Task: estimate the band alignment in G0W0 (on r2SCAN's bands) result for a (100)-oriented surface of MgCO3 (magnesium carbonate) [Pnma, #62] (remark: about 0.6 eV less on a face of like energy).
Answer: surface ionisation energy by G0W0 at the most stable face 9.66 eV and surface electron affinity by G0W0 at the most stable face 0.86 eV

Q: What does HSE give for interstitial H in tetragonal SrTiO3 [I4/mcm] (remark: By its imaginary polar vibration the perfect crystal would distort at 0 K, and these numbers are for the undistorted form)?
A: The transition level above valence band (+1/0) is 3.39 eV and the transition level below conduction band (+1/0) is 0.00 eV.

Task: estimate the r²SCAN result for Ba2CaGe2N2 [P21/m].
Answer: plasma energy in r2SCAN 2.11 eV, resistivity at 300 K of a square wire 8 nm wide in r2SCAN 23.7 μΩ cm, phonon-limited resistivity at 77 K by Ziman's formula in r2SCAN 7.92 μΩ cm, Drude lifetime of the electrons at 300 K in r2SCAN 21.1 fs, rise of the phonon-limited resistivity with temperature at 300 K in r2SCAN 0.386 % per K and ratio of the highest to the lowest resistivity by direction 94.70

Q: What does r2SCAN+rVV10 give for Rb2KSbS4 [I-42m, #121]?
A: The volume is 30.3 Å³ per atom.

Q: What does r²SCAN give for TaAs2 (tantalum diarsenide) [C2/m, #12]?
A: The elastic constant (C44) is 131 GPa, the elastic constant (C55) is 101 GPa, the elastic constant (C66) is 91.2 GPa, the elastic constant (C15) is -0.3 GPa, the elastic constant (C25) is 17.0 GPa and the elastic constant (C35) is -5.4 GPa.

Task: estimate the r²SCAN result for 33R-carborundum [R3m, #160] (ε_biax = -2.4% in the (10-10) plane).
Answer: volume 9.9 Å³ per atom
In the lab, unstrained SiC (P3m1) shows a volume of 10.34 Å³/atom (diffraction).

Task: estimate the r²SCAN result for W2AlB [P63/mmc, #194].
Answer: wavelength (dip in reflectance) 480 nm and reflectance (dip in reflectance) 40 %

Task: estimate the r²SCAN result for Tl2CoCr2Se6 [C2/m, #12].
Answer: states at Fermi level with spin-orbit coupling 0.31 per eV per atom

Task: estimate the r2SCAN+rVV10 result for C-ended ζ-Fe2N-structured W2C(110) covered by Re(0001).
Answer: work of separation 4.24 J/m², work of adhesion (at most twice the metal's surface energy) 4.24 J/m², contact angle 71 degrees and spacing 1.60 Å

Q: What does r²SCAN give for RbAgSnBi2 [P2]?
A: The formation energy is -0.16 eV per atom.

Q: What does r²SCAN give for Y5Ru2Ga [I4/mcm]?
A: The field gradient Vzz (Ru) is -6.30 ×10²¹ V/m², the field gradient's asymmetry (Ru) is 0.00, the quadrupole coupling size (Ru) is 70.1 MHz, the highest NQR line (Ru) is 21.0 MHz, the field gradient Vzz (Ga) is -0.09 ×10²¹ V/m² and the field gradient's asymmetry (Ga) is 0.00.

Q: What does r²SCAN give for LiAuS [Fddd, #70]?
A: The bulk modulus is 43 GPa.

Task: estimate the r²SCAN result for Sc4TiN4 (001) [I4/m, #87] (Sc4TiN4 termination above Sc4TiN4).
Answer: outer atoms move out from slab middle (Sc) -0.04 Å, outer atoms move out from slab middle (N) 0.00 Å and outer atoms move out from slab middle (Ti) 0.02 Å

Q: What does r2SCAN+rVV10 give for Ti2Se3S [Pm, #6]?
A: The exfoliation energy is 21.2 meV/Å², the exfoliation energy is 75 meV/atom, the layer states at Fermi level is 0.14 per eV per atom, the layer band overlap is 0.22 eV and the layer step in vacuum level is 0.01 eV.

Q: What does HSE give for Sm_Ba in Ba2TiO4 (dibarium titanate) [P21/c, #14] (crystallographic site 4e, x/a = 0.03, y/b = -0.0, z/c = 0.3)?
A: The zero phonon line (hole capture at charge 0) is 5.00 eV, the relaxation energy (hole capture at charge 0) is 1.46 eV, the mean phonon energy (hole capture at charge 0) is 51 meV, the lower bound on the Huang Rhys factor (hole capture at charge 0) is 28.6, the classical barrier to nonradiative capture (hole capture at charge 0) is 2.14 eV and the emission peak if radiative (hole capture at charge 0) is 3.54 eV.

Task: estimate the HSE result for N_O in La3GaO6 [Cmc21, #36] (Wyck. 4a, frac. coords. 0 0.45 0.7).
Answer: transition level above valence band (+3/+2) 1.32 eV, transition level below conduction band (+3/+2) 4.16 eV, transition level above valence band (0/-1) 2.37 eV and transition level below conduction band (0/-1) 3.11 eV

Task: estimate the HSE result for In on Ga's site in amorphous Ga2O3 (mean over sites) (remark: this method missed its lab check; a learned potential made the glass; only 3 of 6 sites gave a value).
Answer: vertical level above valence band (charge +1 to 0) 1.86 eV, vertical level below conduction band (charge +1 to 0) 1.93 eV, vertical level above valence band (charge -1 to 0) 2.15 eV and vertical level below conduction band (charge -1 to 0) 1.57 eV

Task: estimate the r2SCAN + SOC result for free carriers (electrons) in Cu2GaBS4 [I-4, #82].
Answer: highest power factor over relaxation time (300 K) 14 ×10¹⁰ W/(m K² s), highest power factor over relaxation time (600 K) 41 ×10¹⁰ W/(m K² s) and highest power factor over relaxation time (900 K) 65 ×10¹⁰ W/(m K² s)

Q: What does r2SCAN with HSE06 band edges give for TiAl2 on CdS(10-10) (remark: this method failed its lab check)?
A: The electron barrier is -0.02 eV and the hole barrier is 2.18 eV.

Q: What does r²SCAN give for SrHfGe2O7 [C2]?
A: The energy above hull is 10 meV/atom, the cohesive energy is 5.94 eV/atom, the density is 5.73 g/cm³ and the formation energy with spin-orbit coupling is -2.680 eV/atom.

Q: What does HSE give for Li5OsO6 [C2/m, #12]?
A: The sizes of the largest moments within atomic spheres (Os) is 0.42 μB.

Q: What does r²SCAN give for Al_Fe⁰ in FeCo3Al2 [P4/mmm, #123] (relative to the pure elements, supercell of 24 atoms)?
A: The formation energy is -0.51 eV.

Task: estimate the the Boltzmann equation for a metal (r2SCAN, scaled by Ziman's formula, with PBEsol's spin-orbit correction) result for HfAu2 [P6222] (spin-orbit: if heavy).
Answer: phonon-limited resistivity at 77 K by Ziman's formula in r2SCAN, with any correction for spin-orbit coupling 4.36 μΩ cm

Q: What does r²SCAN give for K2Na3P3O10 [C2/c, #15]?
A: The field gradient Vzz (K) is 3.15 ×10²¹ V/m², the field gradient's asymmetry (K) is 0.20, the quadrupole coupling size (K) is 4.59 MHz and the highest NQR line (K) is 2.31 MHz.

Q: What does r2SCAN+rVV10 give for C17H15ClO [P-1]?
A: The mean Bader basin volume (C) is 10.2 Å³, the mean Bader basin volume (H) is 6.4 Å³, the mean Bader basin volume (O) is 17.8 Å³ and the mean Bader basin volume (Cl) is 29.3 Å³.

Task: estimate the r2SCAN+rVV10 result for C10H18F6N4Si [P21/c, #14].
Answer: mean Bader basin volume (N) 10.9 Å³, mean Bader basin volume (H) 5.4 Å³, mean Bader basin volume (Si) 2.3 Å³, mean Bader basin volume (C) 9.8 Å³ and mean Bader basin volume (F) 14.3 Å³

Q: What does vdW-DF2 give for gamma-trisilicon tetranitride [Fd-3m, #227]?
A: The formation energy is -0.70 eV per atom.
When it is measured, the formation enthalpy is -776 kJ/mol (powder, oxide melt drop solution calorimetry).

Task: estimate the r2SCAN+U result for Rb3Mn2Cl2F5 [I4/mmm].
Answer: Neel temperature 36 K, mean field temperature 72 K, Curie Weiss temperature -76 K, magnon bandwidth 7.3 meV and fastest magnon speed 3.0 km/s

Q: What does r²SCAN give for BaCa2F6 [C2/m, #12]?
A: The field gradient Vzz (Ba) is -10.9 ×10²¹ V/m², the field gradient's asymmetry (Ba) is 0.94, the quadrupole coupling size (Ba) is 61.9 MHz, the highest NQR line (Ba) is 35.2 MHz, the field gradient Vzz (Ca) is -2.08 ×10²¹ V/m² and the field gradient's asymmetry (Ca) is 0.51.

Task: estimate the r2SCAN + SOC result for Na3CeCl7 [Cm].
Answer: valence spin splitting 0.00 meV and conduction spin splitting 12 meV

Q: What does r2SCAN and HSE06 give for Y3AlVS7 [P63] (remark: signs depend on the cell's orientation)?
A: The piezoelectric stress coefficient (e14) is 0.03 C/m², the piezoelectric stress coefficient (e15) is 0.11 C/m², the piezoelectric stress coefficient (e31) is -0.15 C/m² and the piezoelectric stress coefficient (e33) is -0.79 C/m².

Q: What does r2SCAN+U give for MoO2 (molybdenum(IV) oxide) [Fm-3m, #225] (300 K)?
A: The lattice thermal conductivity is 41 W/(m K), the isotopically pure lattice thermal conductivity is 43 W/(m K), the lattice thermal conductivity in 100 nm grains is 23 W/(m K), the lattice thermal diffusivity is 14 mm²/s, the isochoric heat capacity is 2.92 MJ/(m³ K) and the heat capacity weighted anharmonic linewidth percent of frequency is 1.1.